C15 ZrFe2 (Fd-3m) / optB88-vdW / spin moment at the Zr site 0.38 μ_B / spin moment at the Fe site 1.82 μ_B [experimental value: ordered moment -0.32 μB (single crystal, for Zr, 4.2 K, polarized and unpolarized neutron diffraction), ordered moment 2.11 μB (single crystal, for Fe, 4.2 K, polarized and unpolarized neutron diffraction)]